Computed values

AsMo2N [P-6m2, No. 187] | r²SCAN (remark: without LO-TO splitting) | top zone-centre optical mode 446 cm-1
α-GeTe | PET-OMAD-S (machine-learned potential) (remark: without LO-TO splitting) | top zone-centre optical mode 109 cm-1; vs expt.: highest zone-centre phonon = 127 cm⁻¹ (rhombohedral ferroelectric, Raman scattering)
delafossite CuInO2, under 3 GPa | DFT-LDA (remark: without LO-TO splitting) | top zone-centre optical mode 703 cm-1; vs expt.: CuInO2 (3-layer polytype, R-3m) at ambient pressure: highest zone-centre phonon = 678 cm⁻¹ (powder, Raman)
BiCl6Cs2Na [Fm-3m, No. 225] | GGA-PBEsol (remark: without LO-TO splitting) | top zone-centre optical mode 277 cm-1; vs expt.: BiCl6Cs2Na (Fm-3m): highest zone-centre phonon = 286 cm⁻¹ (film, Raman)
Al5RuW2 [P4/mmm, No. 123] | MACE-MPA-0 (machine-learned potential) (remark: without LO-TO splitting) | top zone-centre optical mode 329 cm-1
BaP2Pb2 [P-3m1, No. 164] | PET-OMat-S+D3(BJ) (machine-learned potential) (remark: without LO-TO splitting) | top zone-centre optical mode 226 cm-1
B2BaHfO6 [R-3c, No. 167] | r²SCAN (remark: without LO-TO splitting) | top zone-centre optical mode 1262 cm-1
Li2O [Fm-3m], +1% biaxial strain in the (001) plane | GGA-PBEsol (remark: without LO-TO splitting) | top zone-centre optical mode 537 cm-1; vs expt.: unstrained Li2O (antifluorite, Fm-3m): highest zone-centre phonon = 520 cm⁻¹ (powder, Raman spectroscopy)
fluorite-type Cl2Sr [Fm-3m, No. 225], under 4.5 GPa | GGA-PBEsol (remark: without LO-TO splitting) | top zone-centre optical mode 212 cm-1
N3Na [R-3m, No. 166] | PET-OMAD-S (machine-learned potential) (remark: without LO-TO splitting) | top zone-centre optical mode 2196 cm-1
InAl2P2As [I-4m2] | PET-OMat-S+D3(BJ) (machine-learned potential) (remark: without LO-TO splitting) | top zone-centre optical mode 425 cm-1
AgAuCoGa [P4mm, No. 99] | GGA-PBEsol (remark: without LO-TO splitting) | top zone-centre optical mode 229 cm-1
rock-salt HfN [Fm-3m, No. 225], ε_[110] = -0.8%, uniaxial | GGA-PBEsol (remark: without LO-TO splitting) | top zone-centre optical mode 510 cm-1
KHCO2 [Cmcm, No. 63] | r²SCAN (remark: without LO-TO splitting) | top zone-centre optical mode 2928 cm-1
K2O13W4 [C2, No. 5] | r²SCAN (remark: without LO-TO splitting) | top zone-centre optical mode 971 cm-1
AsSbSe2Te [R3m, No. 160] | MACE-MPA-0+D3(BJ) (machine-learned potential) (remark: without LO-TO splitting) | top zone-centre optical mode 217 cm-1
antifluorite Mg2Ge [Fm-3m], at 3 GPa | PET-OMAD-S (machine-learned potential) (remark: without LO-TO splitting) | top zone-centre optical mode 269 cm-1
B2TaTi [P4/mmm, No. 123] | GGA-PBEsol (remark: without LO-TO splitting) | top zone-centre optical mode 634 cm-1
GaN2Sc [R3m, No. 160] | GGA-PBEsol (remark: without LO-TO splitting) | top zone-centre optical mode 640 cm-1
I3LiNa2 [Cmc2_1, No. 36] | r²SCAN+rVV10 (remark: without LO-TO splitting) | top zone-centre optical mode 284 cm-1
Al2As2InP [P3m1, No. 156], ε_[1-100] = -2.25%, uniaxial | GGA-PBEsol (remark: without LO-TO splitting) | top zone-centre optical mode 416 cm-1
Hf2NbCN2 [P3m1] | PET-OMAD-S (machine-learned potential) (remark: without LO-TO splitting) | top zone-centre optical mode 647 cm-1
Mo2NbTi [Fm-3m, No. 225] | GGA-PBEsol (remark: without LO-TO splitting) | top zone-centre optical mode 274 cm-1
KO2Tl [R-3m, No. 166] | GGA-PBEsol (remark: without LO-TO splitting) | top zone-centre optical mode 417 cm-1
HfN3Ti2 [I4/mmm, No. 139] | r²SCAN (remark: without LO-TO splitting) | top zone-centre optical mode 616 cm-1
LaAg(IO3)4 [Cc] | r²SCAN+D4 (remark: without LO-TO splitting) | top zone-centre optical mode 838 cm-1
C4Ta3Zr [C2/m, No. 12] | PET-OMat-S (machine-learned potential) (remark: without LO-TO splitting) | top zone-centre optical mode 643 cm-1
Cs2AgSbCl6 double perovskite [Fm-3m], at 2 GPa | GGA-PBEsol (remark: without LO-TO splitting) | top zone-centre optical mode 296 cm-1; vs expt.: Cs2AgSbCl6 (Fm-3m) at ambient pressure: highest zone-centre phonon = 288 cm⁻¹ (powder, Raman)
SnBi2Po2Te2 [R-3m] | r²SCAN+rVV10 (remark: without LO-TO splitting) | top zone-centre optical mode 130 cm-1
beta-Sn [I4_1/amd, No. 141] | GGA-PBEsol (remark: without LO-TO splitting) | top zone-centre optical mode 132 cm-1; vs expt.: highest zone-centre phonon = 126.6 cm⁻¹ (β-Sn, Γ5 mode, zero-pressure value of fit to pressure data, Raman spectroscopy)
CaC2 [I4/mmm] | r²SCAN (remark: without LO-TO splitting) | top zone-centre optical mode 1909 cm-1; vs expt.: highest zone-centre phonon = 1860 cm⁻¹ (powder)
LiSSe6SiY3 [P2_1, No. 4] | r²SCAN+rVV10 (remark: without LO-TO splitting) | top zone-centre optical mode 498 cm-1